{"compound": "baddeleyite-type titanium(IV) oxide", "space_group": "No. 14", "method": "B3PW91", "computed minimum vertical band gap [eV]": 4.132, "measured": "TiO2 (anatase, I41/amd): smallest direct gap = 3.5 eV"}
{"compound": "Al3PAsSb", "space_group": "No. 21", "system": "-3% strain applied along the [010] axis", "method": "HSE", "computed minimum vertical band gap [eV]": 1.834}
{"compound": "SrZnSi2N4", "space_group": "No. 82", "method": "vdW-DF", "computed minimum vertical band gap [eV]": 2.202}
{"compound": "BeScAlSe4", "space_group": "No. 82", "system": "in the unit cell of BeGaAlSe4", "method": "HSE", "computed minimum vertical band gap [eV]": 3.193}
{"compound": "CsLiWO4 (lithium cesium tungstate)", "space_group": "No. 82", "method": "HSE", "computed minimum vertical band gap [eV]": 6.285}
{"compound": "Cd3GeS3Te", "space_group": "No. 38", "system": "under biaxial strain of -3% in the (001) plane", "method": "HSE", "computed minimum vertical band gap [eV]": 2.064, "directional harmonic mean hole mass ⟨1/m_h*⟩⁻¹ [m_e]": 0.560, "strain energy per atom [meV atom⁻¹]": 7.474, "direction-averaged in-plane stress σ_ip (positive for tension) [GPa]": -1.601}
{"compound": "BaScLiSSe2", "space_group": "No. 63", "system": "under biaxial strain of +1% in the (100) plane", "method": "HISS", "computed minimum vertical band gap [eV]": 2.812, "strain energy per atom [meV atom⁻¹]": 1.617, "direction-averaged in-plane stress σ_ip (positive for tension) [GPa]": 1.097}
{"compound": "Sr2NI (strontium nitride iodide)", "space_group": "No. 194", "system": "at 0.5 gigapascals", "method": "HSE", "computed minimum vertical band gap [eV]": 3.000}
{"compound": "Zn7S2Te5", "space_group": "No. 160", "method": "HSE", "computed minimum vertical band gap [eV]": 1.312}
{"compound": "InAl3P4", "space_group": "Pm", "method": "PBE0@PBE", "computed minimum vertical band gap [eV]": 3.200}
{"compound": "YVO4 (yttrium vanadate)", "space_group": "No. 141", "system": "under +4.5% shear between [001] and [100]", "method": "HSE", "computed minimum vertical band gap [eV]": 4.572, "strain energy per atom [meV atom⁻¹]": 4.198, "shear stress [GPa]": 2.254, "measured": "YVO4 (I41/amd): optical gap = 3.78 eV (at an unstated temperature, by optical absorption, on a single crystal)"}
{"compound": "β-plumbous oxide", "method": "HSE06+D3", "computed minimum vertical band gap [eV]": 3.464, "directional harmonic mean hole mass ⟨1/m_h*⟩⁻¹ [m_e]": 4.322, "measured": "PbO (P4/nmm): smallest direct gap = 2.84 eV (300 K, optical absorption)"}